Molybdenum (Mo)
Ionization energy: 684 kJ/mol

Xenon (Xe)
Ionization energy: 1170 kJ/mol

Platinum (Pt)
Ionization energy: 864 kJ/mol

Helium (He)
Ionization energy: 2372 kJ/mol